Crystal  Symmetry  Method  Result  measured
AgF₄Pb  #140  DFT (r2SCAN)  energy above hull 0.0 meV/atom; cohesive energy 3.50 eV/atom; density 6.83 g/cm³; formation energy with spin-orbit coupling -1.899 eV/atom  -
Co3CrO8  C2/m  r2SCAN+U+rVV10  energy above hull 237 meV/atom; density 4.90 g/cm³  -
Ba₂CrO₆Ti  #139  r2SCAN+U  energy above hull 63 meV/atom; density 6.29 g/cm³  -
AgTe₂Tl₃  #14  r2SCAN+rVV10  energy above hull 0.0 meV/atom; cohesive energy 2.83 eV/atom; density 8.84 g/cm³; formation energy with spin-orbit coupling -0.241 eV/atom  formation enthalpy = -149.1 kJ/mol (298 K, EMF)
S₂Se₂Tl₂U  #71  r2SCAN+rVV10  energy above hull 129 meV/atom; cohesive energy 4.03 eV/atom; density 7.45 g/cm³; formation energy with spin-orbit coupling -0.838 eV/atom  -
Cl₃EuRb  #62  r2SCAN+rVV10  energy above hull 38 meV/atom; cohesive energy 4.03 eV/atom; density 3.56 g/cm³  -
NpRb₂SbTe₄  #10  r2SCAN+rVV10  energy above hull 10 meV/atom; cohesive energy 3.43 eV/atom; density 5.69 g/cm³; formation energy with spin-orbit coupling -0.976 eV/atom  -
K₂Te₃Zr  #14  r2SCAN+rVV10  energy above hull 10 meV/atom; cohesive energy 3.76 eV/atom; density 4.29 g/cm³; formation energy with spin-orbit coupling -1.202 eV/atom  -
CuF₁₂K₄Zn₃  #139  r2SCAN+U  energy above hull 6 meV/atom; density 4.04 g/cm³  -
In₂Sb₄SnZn  #121  r2SCAN+rVV10  energy above hull 5 meV/atom; cohesive energy 2.84 eV/atom; density 5.69 g/cm³; formation energy with spin-orbit coupling -0.138 eV/atom  -
CCl₆CsLa₃  #12  r2SCAN+rVV10  energy above hull 0.0 meV/atom; cohesive energy 4.99 eV/atom; density 3.96 g/cm³  -
stibnite Sb2S3  Pnma  r2SCAN+rVV10  energy above hull 0.0 meV/atom; cohesive energy 3.28 eV/atom; density 4.57 g/cm³; formation energy with spin-orbit coupling -0.309 eV/atom  cohesive energy = 3.12 eV per atom (heats of formation), density = 4.63 g/cm³ (stibnite, calculated from X-ray cell), formation enthalpy = -36 kcal/mol (298 K)